Computed values

compound  symmetry  case  functional  remark  result  lab value
perovskite CaHfS3  -  free carriers (electrons)  r²SCAN with spin–orbit coupling  -  thermopower at 300 K for a doping level of 1e+18 cm⁻³ -509 μV/K; thermopower at 300 K for a doping level of 1e+19 cm⁻³ -325 μV/K; thermopower at 300 K for a doping level of 1e+20 cm⁻³ -190 μV/K; thermopower at 300 K for a doping level of 1e+21 cm⁻³ -58 μV/K  -
Sc5Ru4Ge  P4/mmm, tetragonal  -  DFT (r2SCAN)  -  CIELAB lightness L* 73; a* value -2; CIE 1976 b* coordinate 4; CIELAB chroma C* 4  -
Yb3Ni6Si2  Im-3m, cubic  -  DFT (r2SCAN)  metallic, and in good metals electrons carry most of the heat  K/G 1.67; speed of sound (longitudinal) 4.64 km s⁻¹; transverse sound velocity 2.68 km s⁻¹; average elastic wave velocity v_m 2.97 km s⁻¹; Debye temperature (Θ_D) 360 K; minimum phonon thermal conductivity 0.92 W/m-K  -
In4NSbPAs  Cm, monoclinic  -0.75% uniaxial strain parallel to [010]  PET-OMat-S+D3(BJ) (machine-learned potential)  -  average volume per atom 25.2 Å3/atom  -
TiNbRh2Cu  Ama2, orthorhombic  -  MACE-MPA-0 (machine-learned potential)  -  enthalpy of formation -0.34 eV/atom  -
L12 VCo3  -  -  DFT (r2SCAN)  -  V root mean square displacement (1D RMSD) at 0 K 0.042 Å; Co root mean square displacement (1D RMSD) at 0 K 0.039 Å  -
PdIn2Se4  C2/c, monoclinic  -  r²SCAN+rVV10  -  ρ_calc 6.28 g/cm3; E_hull (compound itself excluded from the hull) 54 meV/atom; cohesive energy (E_coh) 3.47 eV/atom; total density of states (TDOS) at E_F 0.24 per eV per atom  -
FeNi3B2  Fmm2, orthorhombic  -  DFT (r2SCAN)  -  average imaginary part of the interband relative permittivity (800–2500 nm) 38  -
Y2CoRu  Fm-3m, cubic  -  DFT (r2SCAN)  -  paramagnetic Curie temperature θ_p -390 K  -
YI4  C2/m, monoclinic  -  r²SCAN+rVV10  -  enthalpy of formation -1.23 eV/atom  -
DyCuOSe  P4/nmm, tetragonal  -  DFT (r2SCAN)  -  ion-clamped dielectric constant 7.04; ionic dielectric constant 11.3; index of refraction 2.65; birefringence Δn 0.199; sub-bandgap reflectance 0.205; electronic contribution to the polarizability 10.4 Å³ per formula unit  -
Y3GaO6  Cmc2_1, orthorhombic  -  r²SCAN+U ΔSCF, scaled to measurement  -  estimated lowest 4f→5d absorption energy of Ce³⁺ 3.01 eV  -
Pb7Bi2  P-31m, trigonal  (0001) in-plane biaxial strain of -0.8%  DFT-PBEsol  doubtful: the k-mesh, or the interpolation on it, may be too coarse  DOS within ~0.2 eV of E_F 0.622 states/eV per atom; energy relative to the unstrained structure 1.232 meV/atom; mean biaxial stress (tension positive) -0.642 GPa  -
IrTe2  P-3m1  -  rev-vdW-DF2  -  computed VBM–CBM gap 0.00 eV  IrTe2 (C2/m): band gap 0 eV (a metal, no gap)
ZnO/Mg0.3125Zn0.6875O on ZnO(10−10)  -  -  HSE06 with spin–orbit coupling  this method failed a lab check: barrier for holes  valence band offset ΔE_v (positive if lower in the second layer) 0.304 eV  -
Rb2PdCr2Te4  Fmmm  transition: Néel  HSE06 fit to orders, Monte Carlo  -  Néel point from a fit to magnetic orders with the HSE06 hybrid functional 74 K  -